First-principles data

r2SCAN gives 119Sn Mössbauer spectroscopy of PdSn2Sr in Cmcm a site-averaged isomer shift δ_IS (CaSnO3 or SnO2 reference) of 1.94 mm/s. PBEsol+DMFT predicts that the (100) facet of GaMnNi2 in I4/mmm (thickness t = 3.7 Å) has a max. long-lived d moment (PM state) of 3.913 μB and a maximum short-time (τ = 0) d-shell moment of 3.996 μB. rSCAN predicts that AlB3PSb3 in R3m has a density of states within about 0.2 eV of the Fermi energy of 0.170 states/eV per atom. r2SCAN gives NbWB2 in Amm2 a formation energy from the elements of -0.64 eV/atom. r2SCAN predicts that YMg5Ni in Cmcm has an electric field gradient (EFG) V_zz at yttrium nuclei of 5.87 ×10²¹ V/m², a η of the EFG at Y of 0.10, an electric field gradient (EFG) V_zz at nickel nuclei of 1.89 ×10²¹ V/m², a η of the EFG at Ni of 0.62, a Ni quadrupolar coupling magnitude of 7.41 MHz and a highest NQR transition frequency for Ni of 3.94 MHz. PBEsol predicts that B3Ca5FO9 in Cm (under 2 GPa) has a V/N of 12.2 Å^3/atom. Experiment gives B3Ca5FO9 (Cm) at ambient pressure a volume of 12.59 Å³/atom (diffraction). r2SCAN gives OsSc3Zn2 in Cmmm a σ_abs/V for a small spherical nanoparticle in water at λ = 400–700 nm of 12 μm²/μm³ and a σ_abs/V for a small spherical nanoparticle in water at λ = 700–1350 nm of 8.6 μm²/μm³. r2SCAN + spin-orbit coupling predicts that conduction-band electrons in GeS2Sr2Te2 in P21/m (remark: The undoped crystal's own electrons and holes change the coefficient by 10 μV/K or more up to 10¹⁹ per cm³ at 900 K, and the second set's often at heavier doping and lower temperature too. Those values hang on the gap, and on giving electrons and holes the same relaxation time. r2SCAN usually makes a gap too narrow. HSE06 gives these bands a gap of 0.99 eV) has a S (900 K, doping 1e+18 cm⁻³) of -298 uV/K, a S (900 K, doping 1e+19 cm⁻³) of -367 uV/K, a S (900 K, doping 1e+20 cm⁻³) of -194 uV/K and a S (900 K, doping 1e+21 cm⁻³) of -86 uV/K.